PBEsol gives B1 NZr (compare: structure) a volume in PBEsol of 11.79 Å³ per atom and a formation energy in PBEsol of -1.933 eV per atom. As measured, NZr (Fm-3m) has a volume of 11.99 Å³/atom (diffraction) and a formation enthalpy of -87 kcal/mol (298 K).
LDA gives a nanosheet of PdSSe (P3m1) (3 monolayers) (remark: doubtful) a work function of 4.87 eV.
r²SCAN's bands fitted to HSE06's (with spin-orbit coupling) predicts that Ag2S3Si (P2_1/c) has a band gap of the bands used, in HSE06 with spin-orbit coupling of 2.51 eV.
HSE06 predicts that Cs2O12Te3Zr (R-3m) has a calculated least direct gap of 4.06 eV.
PBEsol predicts that a neutral vacant Al site (Va_Al) (site 1 of 4) in Al2N3Sc (P3m1) (supercell size: 48 atoms, reference: pure elements) has a formation energy of 9.09 eV.
HSE06+SOC gives electrons in Sr3Lu2O6 (I4/mmm) a Seebeck coefficient at 900 K (doping 1e+18 per cm³) of -542 μV/K, a Seebeck coefficient at 900 K (doping 1e+19 per cm³) of -347 μV/K, a Seebeck coefficient at 900 K (doping 1e+20 per cm³) of -178 μV/K and a Seebeck coefficient at 900 K (doping 1e+21 per cm³) of -80 μV/K.
r2SCAN gives Ga6NbTi (P4/mmm) a field gradient Vzz (Ti) of -1.56 ×10²¹ V/m², a field gradient's asymmetry (Ti) of 0.00, a quadrupole coupling size (Ti) of 9.34 MHz, a highest NQR line (Ti) of 2.00 MHz, a field gradient Vzz (Nb) of -5.26 ×10²¹ V/m² and a field gradient's asymmetry (Nb) of 0.00.
r2SCAN predicts that HfPdZn (P-62m) has a states at Fermi level with spin-orbit coupling of 0.53 per eV per atom.